Simulation summary

tetragonal TaS₂ [P4₂/mnm] by LDA (VWN) → computed electronic band gap 0.00 eV
monoclinic AlCuSe₂ [Pm], at 0.5 gigapascals by rVV10 → lowest ω_opt(Γ) (< 0 if imaginary) 18.51 cm⁻¹
TeSe2 [R-3m], holes by r2SCAN with spin–orbit coupling (remark: The undoped crystal's own electrons and holes change the coefficient by 10 μV/K or more up to 10¹⁹ per cm³ at 300 K, up to 10²⁰ at 600 K and up to 10²⁰ at 900 K, and the second set's often at heavier doping and lower temperature too. Those values, of which some even have their sign reversed, hang on the gap, and on giving electrons and holes the same relaxation time. r2SCAN usually makes a gap too narrow. HSE06 gives these bands a gap of 0.25 eV) → S (900 K, doping 1e+18 cm⁻³) 3 μV/K, S (900 K, doping 1e+19 cm⁻³) 45 μV/K, S (900 K, doping 1e+20 cm⁻³) 281 μV/K, S (900 K, doping 1e+21 cm⁻³) 202 μV/K
monoclinic Y₂K₅Si₄O₁₃F [P2₁/m], O antisite on the F site by r2SCAN with HSE06 band edges (remark: further charges may be stable) → full width at half maximum of the emission band at 300 K for electron capture at charge 0 0.72 eV
ZnO2 [I41/amd] by TASK → computed electronic band gap 0.00 eV; vs measured: ZnO2 (Pa-3): band gap = 4.6 eV (nanostructure, optical absorption)
tetragonal Pd₄CaSr₂Sb₃ [P4̄m2], neutral Pd vacancy (site 3 of 3), 30-atom cell, chemical potentials of the pure elements by r2SCAN → E_f 0.87 eV
tetragonal Hf₄CN [I4₁md] by r2SCAN → formation enthalpy -1.06 eV atom⁻¹
KCrO3F [P1] by r2SCAN shifted to the HSE06 gap → direct-transition absorption onset at α = 1 × 10⁴ cm⁻¹ 4.32 eV, computed energy difference ΔE (absorption onset minus band gap) 0.03 eV, direct-transition absorption onset at α = 10 × 10⁴ cm⁻¹ 4.42 eV, direct absorption coefficient at 589 nm 0.00 per μm, maximum theoretical PV efficiency for a 0.5-micrometer-thick absorber (direct absorption only) 0.0 %
tetragonal Ag₂KSbS₄ [I4̄2m], holes by HSE06 with spin–orbit coupling → maximum PF/τ at 300 K with a Seebeck coefficient of at least 100 μV/K in magnitude 3.2 ×10¹⁰ W/(m K² s), maximum PF/τ at 600 K with a Seebeck coefficient of at least 100 μV/K in magnitude 9.9 ×10¹⁰ W/(m K² s)
monoclinic SnGaBa₂As [P2₁/m] by r2SCAN with spin–orbit coupling (remark: The undoped crystal's own electrons and holes change the coefficient by 10 μV/K or more up to 10¹⁹ per cm³ at 300 K, up to 10²⁰ at 600 K and up to 10²⁰ at 900 K, and the second set's often at heavier doping and lower temperature too. Those values hang on the gap, and on giving electrons and holes the same relaxation time. r2SCAN usually makes a gap too narrow. HSE06 gives these bands a gap of 0.22 eV) → 300 K thermoelectric power (TEP) without doping 25 μV/K, 600 K thermoelectric power (TEP) without doping 27 μV/K, 900 K thermoelectric power (TEP) without doping 17 μV/K
Co3Fe(PO4)4 [Pm] by r2SCAN+U → K_0 63 GPa
CaScAu2Ge2 [P-3m1] by PBEsol → formation enthalpy -0.74 eV atom⁻¹